Simulation summary

[PBEsol] ScInN2 (R-3m), +1.2% biaxial strain in the (10-10) plane: unit cell dimension a = 3.243 Å, c = 15.74 Å, ρ = 6.465 g/cm^3, mean nearest-neighbor separation = 2.253 Å, minimum distance from N to its nearest neighbors = 2.235 Å, first-shell N bond distance (max.) = 2.347 Å
[PBEsol] NaI (Fm-3m): unit cell dimension a = 6.392 Å, ρ = 3.812 g/cm^3, mean nearest-neighbor separation = 3.196 Å; vs measured: a = 6.47 Å, density 3.7 g/cm³ (Tl-activated, about 0.1 mol%)
[PBEsol] Sc₂InN₃ (Immm): unit cell dimension a = 3.215 Å, lattice parameter b = 4.531 Å, c = 9.563 Å, ρ = 5.883 g/cm^3, mean nearest-neighbor separation = 2.221 Å
[PBEsol] ordered Ga₀.₇₅Al₀.₂₅As (I222), Zn_Al center, doped at 1 in 4, biaxially strained by +0.5% in the (100) plane: unit cell dimension a = 5.638 Å, lattice parameter b = 5.717 Å, c = 11.44 Å, ⟨d_NN⟩ (dopant site, 4-fold coordination) = 2.433 Å, relative variation of the volume per atom = -0.490 %
[PBEsol] LiScS₂ (R-3m), at p = 4 GPa: unit cell dimension a = 3.593 Å, c = 17.55 Å, ρ = 2.946 g/cm^3, mean nearest-neighbor separation = 2.534 Å, minimum distance from Li to its nearest neighbors = 2.545 Å, first-shell Li bond distance (max.) = 2.545 Å; vs measured: LiScS2 (α-NaFeO2 type, R-3m) at ambient pressure: a = 3.687, c = 18.318 Å
[PBEsol] B1 lead selenide, at p = 4 GPa: unit cell dimension a = 5.969 Å, ρ = 8.939 g/cm^3, mean nearest-neighbor separation = 2.984 Å, minimum distance from Pb to its nearest neighbors = 2.984 Å, first-shell Pb bond distance (max.) = 2.984 Å, relative volume change = -6.483 %; vs measured: PbSe (Fm-3m) at ambient pressure: density 8.1 g/cm³ (300 K); PbSe (cubic, Fm-3m) at ambient pressure: a = 6.117 Å
[PBEsol] alpha-quartz silica (P3₁21): unit cell dimension a = 4.958 Å, c = 5.452 Å, ρ = 2.579 g/cm^3, mean nearest-neighbor separation = 1.621 Å, minimum distance from Si to its nearest neighbors = 1.621 Å, first-shell Si bond distance (max.) = 1.625 Å; vs measured: a = 4.914, c = 5.405 Å (α-quartz), density 2.65 g/cm³ (β-quartz (low-temperature, trigonal), 298 K)
[r2SCAN] YSc₂InN₄ (Cmmm): unit cell dimension a = 6.519 Å, lattice parameter b = 9.378 Å, c = 3.300 Å, ρ = 5.755 g/cm^3, mean nearest-neighbor separation = 2.315 Å
[PBEsol] bismuth oxyselenide (I4/mmm), (001) biaxial strain, ε = +0.75%: unit cell dimension a = 3.903 Å, c = 12.08 Å, ρ = 9.546 g/cm^3, mean nearest-neighbor separation = 2.512 Å, minimum distance from Bi to its nearest neighbors = 2.321 Å, first-shell Bi bond distance (max.) = 2.321 Å; vs measured: unstrained Bi2O2Se (I4/mmm): a = 3.891, c = 12.213 Å (diffraction)
[r2SCAN] hessite (silver telluride), (001) biaxial strain, ε = -0.75%: unit cell dimension a = 7.942 Å, lattice parameter b = 4.464 Å, c = 9.100 Å, ρ = 8.301 g/cm^3, mean nearest-neighbor separation = 2.865 Å, minimum distance from Te to its nearest neighbors = 2.871 Å; vs measured: Ag2Te (monoclinic beta phase, P21/c): a = 8.162, b = 4.467, c = 8.973 Å (P21/c setting, on the paper's own axes); unstrained Ag2Te (P21/c): density 8.35 g/cm³
[PBE] NaLiNb₂O₆ (R3), (0001) biaxial strain, ε = +1.6%: unit cell dimension a = 5.408 Å, c = 15.00 Å, ρ = 4.088 g/cm^3, mean nearest-neighbor separation = 1.986 Å, minimum distance from Li to its nearest neighbors = 2.287 Å, first-shell Li bond distance (max.) = 2.330 Å
[PBEsol] zinc-blende BeS (F-43m), at 9 GPa: unit cell dimension a = 4.711 Å, ρ = 2.610 g/cm^3, mean nearest-neighbor separation = 2.040 Å, minimum distance from Be to its nearest neighbors = 2.040 Å, first-shell Be bond distance (max.) = 2.040 Å, relative volume change = -7.633 %; vs measured: BeS (ZnS type, F-43m) at ambient pressure: density 2.36 g/cm³; BeS (zincblende, F-43m) at ambient pressure: a = 4.89 Å (298 K)
[r2SCAN] α-germanium telluride, at p = 2 GPa: unit cell dimension a = 4.147 Å, c = 10.62 Å, ρ = 6.303 g/cm^3, mean nearest-neighbor separation = 2.804 Å, minimum distance from Ge to its nearest neighbors = 2.804 Å, first-shell Ge bond distance (max.) = 3.173 Å; vs measured: GeTe (R3m) at ambient pressure: density 6.2 g/cm³; GeTe (rhombohedral, R3m) at ambient pressure: a = 4.17, c = 10.71 Å
[PBEsol] Cu₃Ag (P4/mmm), (001) biaxial strain, ε_∥ = -2%: unit cell dimension a = 3.632 Å, c = 3.804 Å
[PBEsol] T2-MgAl₂C₂: unit cell dimension a = 3.376 Å, c = 5.771 Å, ρ = 2.982 g/cm^3, mean nearest-neighbor separation = 2.102 Å, minimum distance from Mg to its nearest neighbors = 2.492 Å, first-shell Mg bond distance (max.) = 2.806 Å; vs measured: a = 3.368 Å
[rev-vdW-DF2] MgSnGe2O4 (I4mm): unit cell dimension a = 3.731 Å, c = 17.81 Å, ρ = 4.720 g/cm^3, mean nearest-neighbor separation = 2.058 Å
[r2SCAN] InBPSb (R3m): unit cell dimension a = 3.929 Å, c = 19.68 Å
[PBEsol] WMo (P4/nmm): unit cell dimension a = 3.142 Å, c = 6.286 Å, ρ = 14.97 g/cm^3, mean nearest-neighbor separation = 2.718 Å
[LDA] Sn2GeSiO8 (C2/m), In substituting for Sn, 1 in 6: unit cell dimension a = 9.045 Å, lattice parameter b = 5.983 Å, c = 4.537 Å, ⟨d_NN⟩ (dopant site, 6-fold coordination) = 2.097 Å, relative variation of the volume per atom = 0.945 %
[r2SCAN] Ta₃AlC₂ MAX phase: unit cell dimension a = 3.091 Å, c = 19.20 Å; vs measured: a = 3.09, c = 19.15 Å (MAX phase)
[r2SCAN] Ca2Y2CAs2 (P-6m2), Se substituting for As, 25% Se: unit cell dimension a = 4.170 Å, c = 12.06 Å, ⟨d_NN⟩ (dopant site, 6-fold coordination) = 3.027 Å, relative variation of the volume per atom = 0.056 %
[rev-vdW-DF2] molybdenum ditelluride, two-dimensional structure, bilayer, parallel stacking, Te over Te: unit cell dimension a = 3.539 Å, mean nearest-neighbor separation = 2.731 Å, out-of-plane distance between the outermost atoms = 11.46 Å, centre-to-centre interlayer spacing = 7.833 Å
[PBEsol] Ba (Im-3m), at 4.5 GPa: unit cell dimension a = 4.378 Å, ρ = 5.436 g/cm^3, mean nearest-neighbor separation = 3.791 Å, minimum distance from Ba to its nearest neighbors = 3.791 Å, first-shell Ba bond distance (max.) = 3.791 Å, relative volume change = -27.90 %; vs measured: Ba (Im-3m) at ambient pressure: density 3.58 g/cm³ (293 K); Ba (bcc, Im-3m) at ambient pressure: a = 5.02 Å
[PBEsol] fcc gold: unit cell dimension a = 4.081 Å, ρ = 19.24 g/cm^3, mean nearest-neighbor separation = 2.886 Å, mean bond length at the Au site for 12-fold coordination = 2.886 Å; vs measured: a = 4.08 Å (fcc), density 19.32 g/cm³ (cast)